r²SCAN predicts that La10In3Sn3 [P-62m] has a La 5d projected DOS at the Fermi level (states/eV per La atom) of 0.57, a La 4f projected DOS at the Fermi level (states/eV per La atom) of 0.063, an In 5s projected DOS at the Fermi level (states/eV per In atom) of 0.008, an In 5p projected DOS at the Fermi level (states/eV per In atom) of 0.97, a Sn 5s projected DOS at the Fermi level (states/eV per Sn atom) of 0.012 and a Sn 5p projected DOS at the Fermi level (states/eV per Sn atom) of 0.29.

PET-OMat-S (machine-learned potential) gives orthorhombic MgIn$_2$Sc$_3$Cu$_6$ [Immm, #71] a Hill-averaged shear modulus G$_H$ of 42.02 GPa, an isotropic Young's modulus in the Voigt–Reuss–Hill (VRH) scheme of 109.0 GPa, a highest Γ-point phonon frequency of the simulation cell of 282.8 1/cm, a mixing energy relative to MgScCu$_2$ and InScCu$_2$ in the Fm$\bar{3}$m structure of -4.509 meV/atom, a Voigt-Reuss-Hill Poisson ratio ν$_{VRH}$ of 0.297 and an aggregate compressional wave velocity V$_P$ of 4.729 km s⁻¹.

r²SCAN+SOC predicts that MnPdGe [P-62m] has a MAE per unit volume of 0.84 MJ/m³, a magnetic anisotropy energy (MAE) of 0.24 meV per magnetic atom, a μ₀H_K of 2.3 T, a magnetic hardness parameter of 1.11, an upper bound on (BH)_max of 170 kJ/m³ and a net spin magnetization of 0.92 T. As measured, MnPdGe (P-62m) has a net moment of 1.17 μB/atom (at 6 K).

r²SCAN predicts that trigonal LiAcPt$_2$Sn$_2$ [P$\bar{3}$m1, #164] has a spectral width of the indefinite-permittivity range of 0.00 eV and an average interband ε₂ between 800 and 2500 nm of 22.

G₀W₀@r²SCAN, before the exciton predicts that T2-MgAl$_2$C$_2$ has a theoretical G₀W₀ quasiparticle gap (excitonic effects neglected) of 2.75 eV.

r²SCAN predicts that Ni2Cu3In [P6/mmm] has an incompressibility of 149 GPa.

r²SCAN+rVV10 shifted to the HSE06 gap gives monoclinic Tl$_3$Pm$_2$YSe$_6$ [C2/m, #12] a refractive index along the b axis at 589 nm of 2.97, an a-axis refractive index at 589 nm of 2.97 and a refractive index n for 589 nm light polarised normal to (001) of 3.05.

GGA-PBEsol predicts that triclinic BeAl$_2$C$_2$ [P1, #1] has a net spin moment of 0.00 μB/atom.